compound & space group & system & functional & result & measured \\
\hline
zircon-type HoVO₄ & - & - & SCAN & lattice parameter a 7.058 Å; c-axis lattice parameter 6.243 Å & a = 7.06, c = 6.25 Å (diffraction) \\
InAlO₃ & P6₃/mmc, no. 194 & external pressure of 3 GPa & DFT-r2SCAN & lattice parameter a 3.236 Å; c-axis lattice parameter 11.82 Å; density ρ 5.882 g/cm^3; mean distance to the closest neighbouring atom 1.927 Å; mean distance d_avg of the 5 nearest atoms from the Al site 1.869 Å & - \\
B1 NaCl & - & - & BLYP & lattice parameter a 5.761 Å & a = 5.64 Å \\
CuScSeTe & R3m, no. 160 & - & DFT-r2SCAN & lattice parameter a 4.345 Å; c-axis lattice parameter 19.86 Å; density ρ 4.834 g/cm^3; mean distance to the closest neighbouring atom 2.577 Å; shortest Se–neighbor distance in the first coordination shell 2.550 Å; d_max from Se to its first coordination shell 2.639 Å & - \\